Calculated properties

| crystal | space group | functional | estimated Ce³⁺ 5d→4f emission energy [eV] |
|---|---|---|---|
| Gd8Lu4Al17Si3O45N3 | P1 | an estimate of Ce³⁺'s light (r2SCAN+U ΔSCF and a learned potential's force constants, scaled to measurement) | 1.98 |
| SrCaBN₂Cl | Pnma | an estimate of Ce³⁺'s light (r2SCAN+U ΔSCF and a learned potential's force constants, scaled to measurement) | 2.33 |
| CaLuScO4 | Pnma | an estimate of Ce³⁺'s light (PBEsol ΔSCF and a learned potential's force constants, scaled to measurement) | 2.30 |
| CaY₂O₄ | Fd3̄m | an estimate of Ce³⁺'s light (r2SCAN+U ΔSCF and a learned potential's force constants, scaled to measurement) | 2.42 |